DFT results

Q: What does GFN1-xTB (tight binding) give for GaN (gallium nitride)?
A: The volume is 13.0 Å³/atom.
Experimentally, GaN (P63mc) has a volume of 11.52 Å³/atom (diffraction).

Task: estimate the PET-OMAD-S (machine-learned potential) result for Y3Ag2Ir [P-3m1].
Answer: volume 21.4 Å³/atom

Q: What does r2SCAN+D3(BJ) give for ε-GaSe?
A: The volume is 24.6 Å³/atom.
When it is measured, the volume is 24.14 Å³/atom (diffraction).

Task: estimate the DFT-PBE result for FeBe$_2$ intermetallic [P-62m].
Answer: volume 8.4 Å³/atom
As measured, FeBe2 (P63/mmc) has a volume of 8.84 Å³/atom (diffraction).

Q: What does PET-OMAD-S (machine-learned potential) give for scheelite-type WCaO$_4$?
A: The volume is 12.8 Å³/atom.
Experiment gives it a volume of 13.03 Å³/atom (diffraction).

Task: estimate the r2SCAN+D4 result for CuBiOTe [P4/nmm].
Answer: volume 19.3 Å³/atom

Task: estimate the optB86b-vdW result for AcBiTe (actinium bismuth telluride) [I4/mmm].
Answer: volume 34.8 Å³/atom

Q: What does DFT-PBEsol give for LaRh2B2C [I4/mmm]?
A: The volume is 12.7 Å³/atom.